Calculated properties

r²SCAN predicts that Pd3Te4(10-11) (space group R-3m, no. 166) (10.5 Å film) has a calculated band gap of 0.0 eV. When bulk Pd1.5Te2 (alloy) is measured, the band gap is 0 eV (a metal, no gap).
HSE06 predicts that HoK2NdTe4 (space group P2/m, no. 10) (remark: 4f levels left out) has a calculated Eg (direct) of 1.86 eV, a calculated energy gap including spin-orbit interaction of 1.56 eV and a calculated smallest direct gap including spin–orbit coupling (SOC) of 1.56 eV.
HSE06 predicts that cubic GaLaO3 has a calculated band gap of 4.7 eV. In experiments on GaLaO3 (Pnma), the band gap is 4.4 eV.
r2SCAN with HSE06 band edges gives Fe on Sb's site in BaSbO2Cl (space group Cmcm) a zero-phonon line energy E_ZPL for capture of a hole by the defect with charge -1 of 2.20 eV, a relaxation energy for hole capture in charge state -1 of 1.15 eV, an average phonon energy ⟨ħω⟩ for hole trapping at a defect of charge -1 of 58 meV, a lower bound on the Huang–Rhys factor S for hole capture in charge state -1 of 19.7, a classical hole capture barrier (q = -1) of 0.24 eV and an emission peak energy for radiative hole capture in charge state -1 of 1.05 eV.
DD-RSH-CAM gives a Zn_{Se} center in ordered Mg0.5Zn0.5Se (space group I-42d, no. 122) (remark: further charges may be stable) an E(+2/+4) - E_VBM of 0.76 eV, an E_CBM - E(+2/+4) of 3.08 eV, an E(+1/+2) - E_VBM of 2.31 eV, an E_CBM - E(+1/+2) of 1.53 eV, an E(0/+1) - E_VBM of 2.43 eV and an E_CBM - E(0/+1) of 1.41 eV.
a dielectric-dependent hybrid+SOC gives the LaAlO3–CaTiO3 heterointerface on a (001) CaTiO3 substrate (remark: this method failed a lab check: barrier for electrons) a conduction band step from LaAlO3 to CaTiO3 of -1.580 eV.
r²SCAN gives CrRh3 (space group Pm-3m, no. 221) an average volume per atom of 14 A^3/atom.
r²SCAN gives EuIr2Si2 (space group I4/mmm, no. 139) a volume-specific absorption cross-section σ_abs/V of a small sphere in H₂O (400–700 nm) of 19 μm²/μm³ and a volume-specific absorption cross-section σ_abs/V of a small sphere in H₂O (700–1350 nm) of 6.2 μm²/μm³.